Simulation summary

Zr3Sb (space group No. 82) | DFT (r2SCAN) | density of states within about 0.4 eV of the Fermi level 0.761 states/eV per atom
AlB2-type YB2 | hybrid DFT (HSE06) | volume 12.0 Å³/atom; vs observed: volume = 11.98 Å³/atom (diffraction)
Ni4Ti2HfAs4 (space group No. 6) | HSE06 + SOC | undoped conductivity over relaxation time (300 K) 22 ×10¹⁸ per Ω m s | undoped conductivity over relaxation time (600 K) 24 ×10¹⁸ per Ω m s | undoped conductivity over relaxation time (900 K) 28 ×10¹⁸ per Ω m s
MgCd2BiClI2 (space group Pm) | DD-r²SCANH | computed band gap 1.17 eV
GaCuIrV (space group No. 216) | DFT (r2SCAN) | energy above hull 74 meV/atom | cohesive energy 4.97 eV/atom | density 11.73 g/cm³ | formation energy with spin-orbit coupling -0.329 eV/atom
MoZrO4 (space group No. 12) | r²SCAN+U | bulk modulus 222 GPa
MgRa2F6 (space group No. 139), V_F^× (2-fold site), 45-atom cell, μi = μi(pure element) | DFT (PBEsol) | formation energy 6.52 eV
Zn3RbF9 (space group No. 191) | DFT (r2SCAN) | states at the Fermi level 0.36 per eV per atom
Cu3La2Ca (space group No. 123), Hf_La, site fraction 1/8 | rMS-RPBEl (remark: doubtful: it includes the strain energy of another functional's geometry) | substitution energy 0.07 eV
Mn3Al2Si3O12 (space group Ia-3d) | HSEsol | isotropic shear modulus 96.1 GPa | isotropic Young's modulus 246 GPa | isotropic Poisson's ratio 0.279 | elastic constant C11 318 GPa | elastic constant C12 119 GPa | elastic constant C13 119 GPa; vs observed: shear modulus = 96.3 GPa (spessartite, garnet, single crystal, 298 K, 95 mol% spessartite), Poisson's ratio = 0.274 (garnet, 298 K, Hill average from single-crystal constants, resonance), C11 = 309.5 GPa (spessartite, garnet, single crystal, 298 K, 95 mol% spessartite), C12 = 113.5 GPa (spessartite, garnet, single crystal, 298 K, 95 mol% spessartite)
Zr3S (space group No. 63) | DFT (r2SCAN) | plasma energy (a) 2.7 eV | plasma energy (b) 2.7 eV | plasma energy (c) 2.4 eV
Cu2InAlO4 (space group P2/m), +0.5% biaxial strain in the (100) plane | DFT (PBEsol) (remark: doubtful) | hole mass (harmonic mean over directions) 1.156 m_e
ZrGeO4 (space group No. 20) | MGGAC | mean electron effective mass 0.74 m_e
Ba8Ta16PoO87P16 (space group No. 146) | DFT (r2SCAN) | net magnetic moment 0.00 μB/atom
Ba3AgHgSb3 (space group P-6), (0001) surface | DFT (r2SCAN) | surface energy 0.62 J/m2
Mn5Nb4Ge3 (space group No. 12), double counting: fixed, bands: pbesol, kelvin: 600 | PBEsol+DMFT at 600 K with a fixed double counting, paramagnetic | paramagnet's gap by DMFT 0.0 eV | mass enhancement by DMFT 3.07 | electronic heat capacity coefficient γ by DMFT, per formula unit 154.3 mJ/(mol K²) | paramagnet's largest lasting local moment along one axis by DMFT 1.65 μB | largest instantaneous local moment along one axis by DMFT 2.54 μB
SnHgRb2Te4 (space group No. 121) | r²SCAN+rVV10 | mean on site force constant (Rb) 29 N/m | mean on site force constant (Hg) 52 N/m | mean on site force constant (Sn) 148 N/m | mean on site force constant (Te) 74 N/m
AlFeSc (space group No. 38) | DFT (r2SCAN) | net magnetic moment 0.56 μB/atom
BiSn4Te5(110) surface (space group No. 87), 14.1-Å-thick slab | DFT (r2SCAN) (remark: doubtful) | density of states within about 0.2 eV of the Fermi level 0.439 states/eV per atom
Eu3Rh2B2N3 (space group I4/mmm) | DFT (r2SCAN) | states at the Fermi level per eV per atom of its element (Eu 5d) 0.14 | states at the Fermi level per eV per atom of its element (Eu 4f) 2.51 | states at the Fermi level per eV per atom of its element (Rh 4d) 0.60 | states at the Fermi level per eV per atom of its element (B 2p) 0.11 | states at the Fermi level per eV per atom of its element (N 2p) 0.17
alpha-MnO2 | r²SCAN+U | energy above hull 8 meV/atom | density 4.27 g/cm³; vs observed: density = 4.21 g/cm³ (α)
MnCuBr5 (space group No. 15) | r²SCAN+U+rVV10 | magnetisation 0.19 T | spin polarisation at Fermi level 100 %
CdIn2SiAs4 (space group I-42m), (110) surface, ending in As over 2 In, from the bulk band edges | r²SCAN+rVV10 | surface electron affinity 4.49 eV
PdZrSi (space group No. 157), Al_Si (next to 6 Pd and 3 Zr), site fraction 1/9 | SevenNet-0 (machine-learned potential) | substitution energy 0.31 eV